Calculated properties

Fr3KO6Te2 in P-3m1, No. 164 was studied in r2SCAN+rVV10, where its m_h* (ab plane) equals 27 m0 and its effective mass of holes in the c direction equals 1.5 m0.
Within DFT (r2SCAN), Al4O15Sr6Y2 in C2, No. 5 is found to have an average Bader volume of Sr of 16.9 Å^3, an average Bader volume of Y of 12.0 Å^3, an average Bader volume of Al of 3.6 Å^3 and an average Bader volume of O of 16.5 Å^3.
A fluorine–aluminum defect pair (F_O–Al_Hf) in monoclinic hafnia was studied in DFT (r2SCAN), where its minimum energy found with respect to the nearest pair for charge 0 and defect–defect distance 3.57 Å equals 0.49 eV, its minimum energy found with respect to the nearest pair for charge 0 and defect–defect distance 3.73 Å equals 0.50 eV, its minimum energy found with respect to the nearest pair for charge 0 and defect–defect distance 3.92 Å equals 0.46 eV, its minimum energy found with respect to the nearest pair for charge 0 and defect–defect distance 4.28 Å equals 0.42 eV, its minimum energy found with respect to the nearest pair for charge 0 and defect–defect distance 4.52 Å equals 0.46 eV and its minimum energy found with respect to the nearest pair for charge 0 and defect–defect distance 4.77 Å equals 0.47 eV.
Within optB86b-vdW, bismuthinite (bismuth(III) sulfide) is found to have a formation enthalpy of -0.43 eV/atom. When it is measured, the formation enthalpy is -143.1 kJ/mol (298 K, tabulated standard enthalpy of formation).
Within DFT (r2SCAN), Ni3Pd2V2 in C2/m, No. 12 is found to have a Bader partial charge averaged over V sites of 1.13 e, a Bader partial charge averaged over Ni sites of -0.32 e and a Bader partial charge averaged over Pd sites of -0.64 e.
Within DFT (r2SCAN), CoGdSi3 in I4mm, No. 107 is found to have a mean imaginary part of the interband dielectric function from 800 to 2500 nm of 31.
Within r2SCAN with HSE06 band edges, P on N's site in Zr3N4 in Pnma (site 4c at 0.36 0.25 0.48) is found to have an E_ZPL (electron capture, initial charge +2) of 1.09 eV.
Pb4CdTe5 in C2/m was studied in DFT (PBEsol), where its a equals 7.796 Å, its cell length b equals 4.497 Å and its c-axis length equals 18.48 Å.
Rhodium on the zirconium site (Rh_Zr) in melt-quenched amorphous Zr–O (33.3 at.% Zr and 66.7 at.% O) (mean over sites) was studied in hybrid DFT (HSE06) (remark: this method failed its lab check; a learned potential made the glass), where its (0/+1) defect level above the top of the valence band equals 1.36 eV, its donor ionization energy (0/+1) equals 3.85 eV, its acceptor ionization energy (-1/0) equals 1.95 eV, its (-1/0) defect level below the bottom of the conduction band equals 3.26 eV, its (-2/-1) defect level above the top of the valence band equals 3.40 eV and its (-2/-1) defect level below the bottom of the conduction band equals 1.81 eV.
Within DFT (r2SCAN), CuFeLaNi3 in P-6m2, No. 187 is found to have a bulk modulus B_0 of 130 GPa.
B2Co2Sm in I4/mmm, No. 139 was studied in DFT (r2SCAN), where its D(E_F) equals 0.33 per eV per atom.
Within DFT (r2SCAN), As2BaO6 in C2/c, No. 15 is found to have an a of 7.357 Å, a cell length b of 17.85 Å and a c-axis length of 4.992 Å.
Within DFT (r2SCAN), C3CrY3 in Cmcm, No. 63 is found to have a D(E_F) of 0.32 per eV per atom.
O13Sr2Ti6(100) surface in C2/m, No. 12 (Sr-terminated, with O beneath, from the bulk band edges) was studied in r2SCAN+U, where its CBM depth below vacuum equals 2.53 eV.
Within SCAN, PPdRu in F-43m, No. 216 is found to have a calculated energy gap of 0.00 eV.
CrCu4Se5 in R-3m, No. 166 was studied in r2SCAN+rVV10, where its density ρ equals 6.04 g/cm³, its energy relative to the most stable decomposition products equals 35 meV atom⁻¹, its E_coh per atom equals 3.71 eV/atom and its DOS at the Fermi level equals 0.42 per eV per atom.